Computed values

Sc6CoBi2 (P-62m) by r2SCAN -> mean atomic volume 22.8 Å³/atom
Ca3EuTi4O12 (Pm) by r2SCAN -> average QTAIM atomic volume of Ca 11.4 Å3, average QTAIM atomic volume of Eu 15.4 Å3, average QTAIM atomic volume of Ti 6.8 Å3, average QTAIM atomic volume of O 12.5 Å3
Cr3MoSe8 (Pm) by r2SCAN+rVV10 -> elastic constant C44 11.8 GPa, elastic constant C55 12.0 GPa, elastic constant C66 48.6 GPa, elastic constant C15 3.0 GPa, elastic constant C25 -3.0 GPa, elastic constant C35 0.1 GPa
Al5C3N (P63/mmc) by r2SCAN -> theoretical E_gap 1.84 eV [experimental value: Al5C3N (alloy, P63/mmc): band gap 2.2 eV]